Reported measurements

Experiments find that Bi2Te3 (R-3m, hexagonal axes, 15 atoms per cell, diffraction) has a volume of the conventional unit cell of 509.2 Å³.

Experiment gives Mo3Al2C (filled beta-Mn structure, cubic, P4132, 24 atoms per cell, 300 K, powder X-ray diffraction) a volume of the conventional unit cell of 323.7 Å³.

Experiment gives YBa2Cu3O6 (tetragonal (123), P4/mmm, 12 atoms per cell, X-ray diffraction) a volume of the conventional unit cell of 176.4 Å³.

Experiment gives TiO (rock-salt, Fm-3m, Z = 4, stoichiometric, about 15% of Ti and O sites vacant) a volume of the conventional unit cell of 72.51 Å³.

Experiment gives FeS2 (pyrite, Pa-3, Z = 4, 299 K) a volume of the conventional unit cell of 158 Å³.

Experiment gives BaMnO3 (hexagonal, P63/mmc, Z = 2) a volume of the conventional unit cell of 135.4 Å³.

Experiments find that C7H8N4S (P21, Z = 2, 296 K, diffraction) has a volume of the conventional unit cell of 419.8 Å³.

Experiments find that Li2Fe2O4 (tetragonal, I41/amd, 16 atoms per cell) has a volume of the conventional unit cell of 143.3 Å³.

Experiments find that Ba2CoMoO6 (Fm-3m, Z = 4) has a volume of the conventional unit cell of 528.7 Å³.

Experiments find that Sr6Cu3N5 (P42mc, Z = 2, diffraction) has a volume of the conventional unit cell of 549.6 Å³.

Experiment gives Rb (bcc, Im-3m, 2 atoms per cell) a volume of the conventional unit cell of 175.6 Å³.

Experiments find that BaFeSi4O10 (P21212, Z = 2, diffraction) has a volume of the conventional unit cell of 436 Å³.

Experiment gives MnS (red, wurtzite, P63mc, Z = 2) a volume of the conventional unit cell of 88.61 Å³.

Experiment gives C5H9ONS (P21/c, 68 atoms per cell, 213 K, diffraction) a volume of the conventional unit cell of 700.9 Å³.

Experiments find that LaN (rock salt, Fm-3m, Z = 4) has a volume of the conventional unit cell of 146.8 Å³.

Experiment gives B4C (R-3m, hexagonal axes, Z = 9) a volume of the conventional unit cell of 333.2 Å³.

Experiment gives ZnPH5C2N4O3 (P21/c, Z = 4, 298 K, diffraction) a volume of the conventional unit cell of 723.1 Å³.

Experiments find that NaSe (P63/mmc, 8 atoms per cell, X-ray rotation and powder photographs) has a volume of the conventional unit cell of 200.2 Å³.

Experiments find that Ba2CrTaO6 (P63/mmc, Z = 4, 295 K, neutron powder diffraction) has a volume of the conventional unit cell of 536.8 Å³.

Experiments find that Rb2TaCuS4 (Fddd, Z = 8, diffraction) has a volume of the conventional unit cell of 1804 Å³.

Experiment gives NaPF6 (Fm-3m, Z = 4, diffraction) a volume of the conventional unit cell of 441.4 Å³.

Experiment gives LaSi2 (I41/amd, 12 atoms per cell, diffraction) a volume of the conventional unit cell of 252 Å³.

Experiments find that CaS (NaCl type, Fm-3m, Z = 4, powder, 299 K, X-ray diffraction) has a volume of the conventional unit cell of 184.7 Å³.

Experiment gives YRu2 (MgZn2 type (C14), P63/mmc, 12 atoms per cell) a volume of the conventional unit cell of 211.9 Å³.